r2SCAN run on Cs2Rb2RhO4 (C2/m) finished: EFG V_zz (Cs) = -14.6 ×10²¹ V/m², quadrupole asymmetry parameter for cesium = 0.56, magnitude of e²qQ/h at the Cs site = 1.21 MHz, highest nuclear quadrupole resonance frequency of cesium = 0.252 MHz, EFG V_zz (Rb) = 8.50 ×10²¹ V/m², quadrupole asymmetry parameter for rubidium = 0.29
EAM (force field) run on ZrNiCu4 (F-43m, cubic) finished: Voigt–Reuss–Hill shear modulus = 54.60 GPa, Young's modulus (Voigt–Reuss–Hill average) = 144.6 GPa, elastic tensor component C11 = 194.8 GPa, elastic tensor component C12 = 108.2 GPa, elastic tensor component C44 = 63.73 GPa, ν_H = 0.324
r2SCAN run on NdPaO4 (R-3m, rhombohedral) finished: energy spacing of the two uppermost valence bands = 0.11 eV
PBEsol run on MgAl2Se4 (I-42m, tetragonal), +1.5% biaxial strain in the (001) plane finished: static ε_r = 8.4
r2SCAN run on Ti2Ru3Ge (Cmmm, orthorhombic) finished: titanium 3d density of states at the Fermi energy per eV per titanium atom = 0.19, ruthenium 4d density of states at the Fermi energy per eV per ruthenium atom = 0.049, germanium 4s density of states at the Fermi energy per eV per germanium atom = 0.005, germanium 4p density of states at the Fermi energy per eV per germanium atom = 0.019
r2SCAN+rVV10 run on a-In0.88W0.12O1.68 (remark: a learned potential made the glass; this method failed its lab check; its conductivities tend to be low) finished: harmonic (Allen-Feldman) thermal conductivity at 100 K = 0.421 W/mK, harmonic (Allen-Feldman) thermal conductivity at 150 K = 0.547 W/mK, harmonic (Allen-Feldman) thermal conductivity at 200 K = 0.634 W/mK, harmonic (Allen-Feldman) thermal conductivity at 250 K = 0.693 W/mK, harmonic (Allen-Feldman) thermal conductivity at 400 K = 0.783 W/mK, harmonic (Allen-Feldman) thermal conductivity at 500 K = 0.810 W/mK
r2SCAN+rVV10 shifted to the HSE06 gap run on CaBr2·H2O (Pnma, orthorhombic) finished: static index of refraction (electronic only) = 1.83, electronic dielectric constant = 3.36, real refractive index (589 nm) = 1.87, birefringence Δn at long wavelengths = 0.032, Δn at 589 nm = 0.032, ν_d = 35
r2SCAN run on ordered Hf0.25Zr0.75V2 (R3m, rhombohedral) finished: EFG V_zz (Hf) = 6.73 ×10²¹ V/m², quadrupole asymmetry parameter for hafnium = 0.29, magnitude of e²qQ/h at the Hf site = 548 MHz, highest nuclear quadrupole resonance frequency of hafnium = 117 MHz
r2SCAN run on LaPdPtAl (P-6m2, hexagonal) finished: plasma energy = 4.42 eV, Fermi-surface rms average of v_F = 5.64 ×10⁵ m/s, product of electrical resistivity ρ and carrier mean free path λ = 15.5 ×10⁻¹⁶ Ω m², smallest principal plasma frequency = 3.63 eV, maximum plasma frequency = 4.76 eV, ρλ product along the best axis = 13.7 ×10⁻¹⁶ Ω m²
r2SCAN+rVV10 run on HfS3 (Cmcm, orthorhombic) finished: cohesive energy E_c including the spin-orbit interaction = 5.26 eV atom⁻¹
r2SCAN+rVV10 run on Ca3In2Bi4 (Pnnm, orthorhombic) finished: EFG V_zz (In) = -4.90 ×10²¹ V/m², quadrupole asymmetry parameter for indium = 0.48, magnitude of e²qQ/h at the In site = 91.4 MHz, highest nuclear quadrupole resonance frequency of indium = 14.9 MHz
r2SCAN run on SrMgSi(100) surface (Pnma, orthorhombic), Sr termination above Mg, from the bulk band edges finished: surface electron affinity = 1.57 eV
r2SCAN+U run on (V0.25Fe0.75)2O3 (R-3c, rhombohedral), random solid solution finished: mass density = 5.15 g/cm³, (V − V_Vegard)/V_Vegard = 0.0 %
r2SCAN run on LaCu9Al2 (I41/amd) finished: reflectivity for light of wavelength 450 nm = 54 %, reflectivity for light of wavelength 550 nm = 58 %, reflectivity for light of wavelength 633 nm = 72 %, reflectivity for light of wavelength 650 nm = 74 %
r2SCAN run on SrCu2 (C2/m) finished: mean Sr Bader volume = 20.8 Å3, mean Cu Bader volume = 21.9 Å3
HSE06 run on pyrochlore Dy2Sn2O7 (remark: 4f moments left out) finished: net spin moment = 0.00 μB/atom
r2SCAN run on SrGd2O4 (Fd-3m, cubic), at 600 K finished: frequency ω at which the normalized cumulative κ_L reaches 50% = 43 cm-1, frequency ω at which the normalized cumulative κ_L reaches 90% = 109 cm-1
r2SCAN run on Rh2Zn2Al7 (C2/m, monoclinic) finished: plasma energy = 4.19 eV, Fermi-surface rms average of v_F = 6.79 ×10⁵ m/s, product of electrical resistivity ρ and carrier mean free path λ = 20.0 ×10⁻¹⁶ Ω m², smallest principal plasma frequency = 3.60 eV, maximum plasma frequency = 4.56 eV, ρλ product along the best axis = 17.4 ×10⁻¹⁶ Ω m²
r2SCAN run on RuGa3 (P42/mnm, tetragonal) finished: bulk modulus = 123 GPa
M06-2X run on ordered Zn0.5Hg0.5S (Pmn21, orthorhombic), -1.5% biaxial strain in the (001) plane finished: calculated smallest valence-to-conduction band gap at the same k-point = 3.941 eV
r2SCAN+D3(BJ) run on AsSe (P63/mmc), at 4.5 GPa finished: mean atomic volume = 23.9 A^3/atom [observed: AsSe (P21/c) at ambient pressure: volume 26.68 Å³/atom (diffraction)]
LDA run on MoZnInF6(11-20) surface (P312, trigonal), 5.5 Å film finished: surface IP = 4.45 eV
r2SCAN run on HoNi4Au (F-43m, cubic) finished: imaginary part of the interband dielectric function at 3 eV = 8.1, imaginary part of the interband dielectric function at 5 eV = 6.3
r2SCAN run on Ni3Au2Zn3 (P-4m2), -1.5% uniaxial strain along [001] finished: average lateral strain = 0.603 %